Calculated properties

Compound, Symmetry, System, Theory, Remark, Result, measured
Hf2PdPt3, "Pmc21, No. 26", -, r2SCAN, -, occupation n_5d per Hf atom 2.9; centroid of the occupied Hf 5d PDOS (EF = 0) -3.78 eV; occupation n_4d per Pd atom 9.2; centroid of the occupied Pd 4d PDOS (EF = 0) -3.85 eV; occupation n_5d per Pt atom 8.9; centroid of the occupied Pt 5d PDOS (EF = 0) -4.17 eV, -
HfZnGe, "I4/mmm, No. 139", -, r2SCAN, -, Im ε_inter at ħω = 0.5 eV 27; Im ε_inter at ħω = 0.75 eV 24; Im ε_inter at ħω = 1 eV 22; Im ε_inter at ħω = 1.25 eV 23; Im ε_inter at ħω = 1.5 eV 22; Im ε_inter at ħω = 2 eV 14, -
TlMnBr6, "C2/m, No. 12", -, r2SCAN+U+rVV10, -, energy above the ground-state hull 101 meV atom⁻¹; density ρ 5.21 g cm⁻³; DFT+SOC formation energy -0.650 eV/atom, -
Mg2TeS, "P3m1, No. 156", -, GW (G0W0@r2SCAN), -, calculated direct band gap 3.33 eV; Z_VBM 0.80; renormalisation factor Z at the conduction-band minimum 0.82; calculated band gap with SOC 3.06 eV; calculated spin-orbit-corrected direct band-gap energy 3.06 eV, -
GaAl3P4, "P-43m, No. 215", calculated at 600 K, r2SCAN, -, κph 21 W/(m K); lattice thermal conductivity κl in the absence of isotopic disorder 21 W/(m K); phonon thermal conductivity for a grain size of 100 nm 11 W/(m K); phonon thermal diffusivity Dph 11 mm²/s; constant-volume heat capacity 1.93 MJ/(m³ K); mode-heat-capacity-weighted average anharmonic linewidth as a percentage of frequency 0.88, -
BaSrSc4S4Se4, "C222, No. 21", -, vdW-DF3-opt1, -, volume per atom 27.7 Å^3/atom, -
ScHf2Fe4Ge4, "Immm, No. 71", -, r2SCAN, -, volume scaling exponent of the magnetic moment 1.18; bulk modulus of elasticity 136 GPa, -
TiSi2-type RuAl2, -, "Ge_Al defect, in the growth regime where the defect forms most readily", r2SCAN with HSE06 band edges, -, ΔEf(q = +1) with the Fermi energy at the VBM 0.10 eV; ΔEf(q = 0) with the Fermi energy at the VBM 0.68 eV, -
Ca2CuO3, "Immm, No. 71", -, vdW-DF-cx, -, length of lattice vector a 3.225 Å; b lattice parameter 3.788 Å; cell parameter along the c axis 12.065 Å, "a = 3.259, b = 3.779, c = 12.239 Å (diffraction, on the paper's own axes)"
Sc3TaN4, "Cmmm, No. 65", -, OFR2, -, volume per atom 10.9 Å^3/atom, -
LaCuMgTe3, P21/m, -, r2SCAN+rVV10, -, electric field gradient Vzz at La -5.73 ×10²¹ V/m²; asymmetry parameter of the electric field gradient at La 0.67; La NQCC (absolute value) 28.6 MHz; highest NQR transition frequency for La 5.83 MHz; electric field gradient Vzz at Cu 1.18 ×10²¹ V/m²; asymmetry parameter of the electric field gradient at Cu 0.07, -
CoNi2, "I4/mmm, No. 139", -, r2SCAN, -, site-resolved magnetic moment (Co) 2.00 Bohr magnetons; site-resolved magnetic moment (Ni) 0.76 Bohr magnetons, -
Sr2SnPbO6, "C2/m, No. 12", -, MACE-MPA-0 (machine-learned potential), -, Hill shear modulus 55.85 GPa; isotropic Young's modulus in the Voigt–Reuss–Hill (VRH) scheme 146.1 GPa; ν (Hill average) 0.308; longitudinal acoustic velocity (polycrystalline average) 5.440 km s⁻¹; transverse acoustic velocity vT in polycrystalline form 2.867 km s⁻¹; Debye temperature ΘD from the average sound velocity 390.5 K, -
Rb3Bi3NpS8, "R-3m, No. 166", Np-237 Mossbauer data, r2SCAN+rVV10, -, Np isomer shift relative to NpAl2 -5 mm/s, -
Ba2CaBi2, "Cmc21, No. 36", "H_i defect, in the growth regime where the defect forms most readily", r2SCAN+rVV10 with HSE06 band edges, -, ΔHf (EF = E_VBM + Eg/2) 0.97 eV, -
InTaF6, "R-3m, No. 166", -, r2SCAN, -, Ta NQCC (absolute value) 341 MHz; highest NQR transition frequency for Ta 73.1 MHz; electric field gradient Vzz at F 4.04 ×10²¹ V/m²; asymmetry parameter of the electric field gradient at F 0.39, -
α-Ca(BH4)2, "Fddd, No. 70", -, r2SCAN, -, electric field gradient Vzz at Ca -0.78 ×10²¹ V/m²; asymmetry parameter of the electric field gradient at Ca 0.54; Ca NQCC (absolute value) 0.773 MHz; highest NQR transition frequency for Ca 0.161 MHz; electric field gradient Vzz at B -0.24 ×10²¹ V/m²; asymmetry parameter of the electric field gradient at B 0.82, -
Ni3(P2O7)2, "P1, No. 1", -, r2SCAN+U, -, effective mass of electrons at an angle of 9° to the crystallographic b axis 12 m_0; me* at 10° from c 31 m_0, -
LaPdGe2Si, "I4mm, No. 107", "under biaxial strain of +2% in the (100) plane, other dimensions fixed", PBEsol, doubtful, elastic strain energy 10.00 meV atom⁻¹, -
Sr2Pd2Sn3, "C2/m, No. 12", -, r2SCAN, -, average QTAIM charge of Sr 1.34 e; average QTAIM charge of Pd -0.95 e; average QTAIM charge of Sn -0.26 e, -
NbMoB, "Cmcm, No. 63", -, r2SCAN, -, real part of the dielectric function at 633 nm 6.3; imaginary permittivity ε″ at 633 nm 26, -
C12H7Cl2NO6, "Pc, No. 7", -, HSE06, -, calculated Eg 2.27 eV, -
rock-salt LuS, -, -, r2SCAN, -, electronic DOS at the Fermi energy 0.41 per eV per atom, -
Sn4SbSe7, Cm, -, r2SCAN+rVV10, -, minimum tin–selenium bond distance d_min 2.66 Å; minimum antimony–selenium bond distance d_min 2.67 Å, -